Computed values

- CsThCuPo3 (Cmcm, no. 63): r2SCAN+rVV10 V/N 38 Å³/atom
- MnCo6Si (Amm2): DFT-r2SCAN V/N 11 Å³/atom
- Ag3Hg2In3Te8 (P-4, no. 81): DFT-r2SCAN V/N 34 Å³/atom
- CoPt3Ni12 (P4/mmm, no. 123): PET-OMat-S (machine-learned potential) V/N 12 Å³/atom
- TaMoSi2C4 (P3m1, no. 156), at a pressure of 2 GPa: SevenNet-0 (machine-learned potential) V/N 12 Å³/atom
- UP2O6F2 (P-3m1, no. 164): r2SCAN+rVV10 V/N 14 Å³/atom
- NaCuMnSe2 (Cm), -0.8% biaxial strain in the (001) plane: DFT-r2SCAN V/N 21 Å³/atom
- SrPd6Ga12 (R-3m, no. 166): DFT-r2SCAN V/N 17 Å³/atom
- TaNb3Mo3Al (R3, no. 146): optB86b-vdW V/N 17 Å³/atom
- La2Rh2PtSi3 (Amm2, no. 38): DFT-r2SCAN V/N 19 Å³/atom
- UHfZr2C4 (R3m, no. 160): DFT-r2SCAN V/N 14 Å³/atom
- rock-salt TiC (Fm-3m): SCAN V/N 10 Å³/atom; vs measured: volume = 10.13 Å³/atom (diffraction)
- YRhPdZn (F-43m, no. 216): SevenNet-l3i5 (machine-learned potential) V/N 18 Å³/atom
- HfMo2Se8 (P-3m1, no. 164): r2SCAN+D3(BJ) V/N 28 Å³/atom
- ZrMoZn (R-3m, no. 166): DFT-r2SCAN V/N 18 Å³/atom
- PdNiAu6 (I4/mmm, no. 139), (001) plane strained biaxially by +1%: DFT-r2SCAN V/N 16 Å³/atom
- PbTe (P6_3/mmc, no. 194), ε_[0001] = +1%, uniaxial: DFT-PBEsol V/N 34 Å³/atom; vs measured: unstrained PbTe (Fm-3m): volume = 33.61 Å³/atom (298 K, diffraction)
- MgSn5O6 (P4mm), -1% biaxial strain in the (001) plane: MACE-MPA-0+D3(BJ) (machine-learned potential) V/N 18 Å³/atom
- TaTi2Ru (P4/mmm, no. 123): DFT-r2SCAN V/N 16 Å³/atom
- LuVCo4 (F-43m): MACE-MPA-0 (machine-learned potential) V/N 14 Å³/atom
- MgCdGeCl6 (P4_2nm, no. 102): r2SCAN+rVV10 V/N 24 Å³/atom
- Ba6Au3In (P2_1/m, no. 11): DFT-r2SCAN V/N 43 Å³/atom
- Mn5Ni8Sn3 (Pm-3m, no. 221): DFT-r2SCAN V/N 13 Å³/atom
- Pd7Ga2Sn (I4/mmm, no. 139): DFT-r2SCAN V/N 16 Å³/atom
- RbBiSe2 (R-3m, no. 166): vdW-DF2 V/N 36 Å³/atom
- SrN1.5O0.5 (I4/mmm, no. 139), random substitutional alloy: DFT-r2SCAN V/N 15 Å³/atom
- InB3N2As2 (Pmm2): HSE06+D3 V/N 16 Å³/atom
- ZnPb2SnTe4 (P2/m, no. 10): DFT-PBEsol V/N 30 Å³/atom
- wolframite-type MnMoO4 (P2/c): DFT-r2SCAN V/N 11 Å³/atom; vs measured: MnMoO4 (C2/m): volume = 14.23 Å³/atom (diffraction)
- BaCuFeO3 (Pc, no. 7): r2SCAN+U V/N 16 Å³/atom
- PtZnIn (F-43m): DFT-r2SCAN V/N 20 Å³/atom
- Cd5MgS4Se2 (Pmm2, no. 25): DFT-r2SCAN V/N 26 Å³/atom